{"compound": "strontium hafnate (SrHfO3)", "space_group": "Pnma", "system": "r2SCAN-optimized structure", "method": "G0W0 from r2SCAN", "calculated electronic band gap [eV]": 6.54, "lab value": "SrHfO3 (Pnma): band gap 6.1 eV (film, spectroscopic ellipsometry)"}
{"compound": "Sr3GeO5", "space_group": "I4/mcm", "method": "r2SCAN meta-GGA", "calculated minimum direct band gap [eV]": 3.43}
{"compound": "Zn4VNb", "space_group": "F-43m", "method": "r2SCAN meta-GGA", "ε_2^inter(0.5 eV)": 50, "ε_2^inter(0.75 eV)": 49, "ε_2^inter(1 eV)": 32, "ε_2^inter(1.25 eV)": 25, "ε_2^inter(1.5 eV)": 28, "ε_2^inter(2 eV)": 27}
{"compound": "CuMgZn2Se4", "space_group": "I-42m", "method": "r2SCAN meta-GGA", "remark": "without LO-TO splitting", "highest optical phonon frequency at Γ [cm⁻¹]": 281}
{"compound": "AgPd", "space_group": "Pm-3m", "method": "r2SCAN meta-GGA", "V/N [Å³/atom]": 16.2}
{"compound": "Fm-3m Ni(100) on Pm-3m ZrRu(100)", "method": "r2SCAN+rVV10", "work of separation [J/m2]": 4.51, "closest atomic contact across the interface [Å]": 2.36, "contact potential across the interface [eV]": 0.883}
{"compound": "rhombohedral MgPdF6(21-3-2) covered by monoclinic Sc2Si2O7(010)", "method": "r2SCAN+rVV10 with HSE06 band edges", "band offset VBM(Sc2Si2O7) − VBM(MgPdF6) [eV]": 2.53, "band offset CBM(Sc2Si2O7) − CBM(MgPdF6) [eV]": 4.68}
{"compound": "InAg4Y3S8", "space_group": "R-3m", "method": "r2SCAN+rVV10", "remark": "without LO-TO splitting", "highest optical phonon frequency at Γ [cm⁻¹]": 299}
{"compound": "LaPd2F8", "space_group": "C2/m", "method": "r2SCAN meta-GGA", "largest on-site spin moment (sphere-integrated) [μB]": 0.36}
{"compound": "Tl3CO3F", "space_group": "P63/m", "method": "r2SCAN meta-GGA", "hole effective mass in the ab plane [m_e]": 3.9, "hole effective mass along the c axis [m_e]": 4.7}
{"compound": "YCu2Ge2", "space_group": "I4/mmm", "method": "r2SCAN meta-GGA", "germanium electric field gradient (V_zz) [×10²¹ V/m²]": 5.63, "electric field gradient asymmetry η at the germanium nucleus": 0.00, "Ge quadrupolar coupling magnitude [MHz]": 26.7, "highest nuclear quadrupole resonance frequency of germanium [MHz]": 4.45}
{"compound": "AlGaAg2O4", "space_group": "I-4", "system": "electron carriers", "method": "r2SCAN + SOC", "remark": "The undoped crystal's own electrons and holes change the coefficient by 10 μV/K or more up to 10¹⁸ per cm³ at 900 K, and the second set's often at heavier doping and lower temperature too. Those values hang on the gap, and on giving electrons and holes the same relaxation time. r2SCAN usually makes a gap too narrow. HSE06 gives these bands a gap of 1.95 eV", "maximum power factor per unit relaxation time (PF/τ) at room temperature [×10¹⁰ W/(m K² s)]": 2.2, "maximum power factor per unit relaxation time (PF/τ) at 600 K [×10¹⁰ W/(m K² s)]": 6.2, "maximum power factor per unit relaxation time (PF/τ) at 900 K [×10¹⁰ W/(m K² s)]": 11}
{"compound": "AlGaAg2Se4", "space_group": "I-4", "system": "(101) surface plane, terminated by Se over Al, from the bulk band edges", "method": "r2SCAN+rVV10", "surface ionization potential [eV]": 5.91}
{"compound": "NiHfSi", "space_group": "Pnma", "method": "r2SCAN meta-GGA", "r.m.s. amplitude of vibration of hafnium parallel to the a axis at 298 K [Å]": 0.055, "rms displacement of Hf along the b axis at 298 K [Å]": 0.060, "square root of the c-axis mean-square displacement (MSD) of Hf at 298 K [Å]": 0.057, "r.m.s. amplitude of vibration of nickel parallel to the a axis at 298 K [Å]": 0.069, "rms displacement of Ni along the b axis at 298 K [Å]": 0.066, "square root of the c-axis mean-square displacement (MSD) of Ni at 298 K [Å]": 0.065}
{"compound": "MoV2O8", "space_group": "Cmm2", "method": "r2SCAN+rVV10", "E_hull [meV per atom]": 48, "cohesive energy [eV atom⁻¹]": 5.82, "D_calc [g/cm^3]": 3.82}
{"compound": "NiZnY2O6", "space_group": "R-3", "method": "r2SCAN+U", "C15 [GPa]": -21.3}
{"compound": "KC3O4N3", "space_group": "C2/m", "method": "r2SCAN+rVV10", "D_calc [g/cm^3]": 2.30, "formation energy ΔE_cp relative to the most competing phases [meV per atom]": 688, "cohesive energy [eV atom⁻¹]": 4.88}
{"compound": "InBi3Te6", "space_group": "R3m", "method": "G0W0 from r2SCAN", "calculated E_g (G0W0) [eV]": 0.54}
{"compound": "Ti10GeBi6", "space_group": "P-31m", "method": "r2SCAN meta-GGA", "net magnetization [T]": 0.016, "degree of spin polarisation at the Fermi energy [%]": -10}
{"compound": "BaVF6", "space_group": "P-1", "method": "r2SCAN+U", "specific heat c_v at 298 K [kJ/(kg K)]": 0.556}
{"compound": "TiFeCoAl", "space_group": "F-43m", "method": "r2SCAN meta-GGA", "E_hull [meV per atom]": 0.0, "cohesive energy [eV atom⁻¹]": 4.88, "D_calc [g/cm^3]": 6.59}
{"compound": "YLi5O4", "space_group": "C2/m", "method": "HSE06+BSE", "exciton binding energy (lowest direct state) [eV]": 0.831}
{"compound": "Ag4Te", "space_group": "I4/m", "method": "r2SCAN meta-GGA", "Ag 4d orbital occupancy per atom": 9.9, "occupied Ag 4d band centre relative to E_F [eV]": -4.87, "Te 5s orbital occupancy per atom": 1.9, "occupied Te 5s band centre relative to E_F [eV]": -11.92, "Te 5p orbital occupancy per atom": 4.7, "occupied Te 5p band centre relative to E_F [eV]": -3.84}
{"compound": "PdSrH6", "space_group": "R-3m", "system": "fixed SrNiH6 cell", "method": "DFT (PBEsol)", "lowest optical-branch frequency at the BZ center (negative for an imaginary mode) [cm⁻¹]": 113.7, "⟨ε_∞⟩": 6.992, "polarization-averaged long-wavelength refractive index": 2.644, "signed birefringence (n_ε − n_ω)": 0.067}
{"compound": "Zr4C3", "space_group": "C2/m", "method": "r2SCAN meta-GGA", "λ": 0.32, "Σλ_ν/λ for the three lowest phonon branches (ν = 1–3) [%]": 17, "critical temperature for superconductivity [K]": 0.00, "anisotropic superconducting transition temperature [K]": 0.11, "phonon-enhanced Sommerfeld coefficient [mJ/(K² mol of formula units)]": 6.8, "density of states at the Fermi level for both spins [per eV per atom]": 0.31}
{"compound": "SnZrGe", "space_group": "Cmcm", "method": "r2SCAN meta-GGA", "N(E_F) with SOC [per eV per atom]": 0.25}
{"compound": "SrNiO3", "space_group": "Pm-3m", "method": "RPA@r2SCAN", "enthalpy of formation [eV atom⁻¹]": -1.64}
{"compound": "K3WOS4H", "space_group": "Pmn21", "method": "r2SCAN+rVV10 shifted to the HSE06 gap", "direct absorption onset at α = 1 μm⁻¹ [eV]": 3.44, "calculated absorption onset relative to the band gap [eV]": 0.16, "direct absorption onset at α = 10 μm⁻¹ [eV]": 3.65, "direct absorption coefficient at 589 nm [per μm]": 0.00, "ideal solar cell efficiency for a 0.5 μm thick absorber with direct absorption only [%]": 1.7}
{"compound": "I4/mcm Co2B(110) on Pnma BiF3(010)", "method": "r2SCAN+rVV10", "remark": "this method failed a lab check: work of separation", "work of separation [J/m2]": 1.23}
{"compound": "TaPd4Au4", "space_group": "I4/mmm", "method": "r2SCAN meta-GGA", "G-modulus [GPa]": 52.9, "elastic modulus (E) [GPa]": 144, "ν": 0.36, "D_calc [g/cm^3]": 15.9, "incompressibility K [GPa]": 175, "A_U": 0.62}
{"compound": "bcc niobium metal", "method": "TM", "reflectivity R(λ = 589 nm) [%]": 54.74, "589 nm refractive index": 3.167, "Im(ñ) at 589 nm": 3.260, "193 nm refractive index": 0.737, "Im(ñ) at 193 nm": 2.811, "lab value": "refractive index 2.83 (at 632.8 nm)"}
{"compound": "AuPrGe", "space_group": "P63mc", "method": "HSE06 hybrid DFT", "intrinsic σ/τ at room temperature [×10¹⁸ per Ω m s]": 89, "intrinsic σ/τ at 600 K [×10¹⁸ per Ω m s]": 93, "intrinsic σ/τ at 900 K [×10¹⁸ per Ω m s]": 99}